DFT results

zinc-blende CuCl (F-43m)
functional: DFT-r2SCAN
elastic constant C33: 64.0 GPa
elastic constant C44: 13.4 GPa
elastic constant C66: 13.4 GPa
expt.: C44 = 13.6 GPa (single crystal, 300 K)

Sr$_2$PbMnO$_6$ (P2$_1$/c)
functional: r2SCAN+U
other spins edge below the valence band top: 0.03 eV
other spins edge above the conduction band bottom: 0.75 eV

MnScThO$_5$ (P-1)
functional: r2SCAN+U
formation energy: -3.37 eV/atom

Tl$_3$OI (Pm-3m)
functional: DFT-PBEsol
remark: doubtful
lowest optical phonon at the zone centre (negative if imaginary): -265.4 cm⁻¹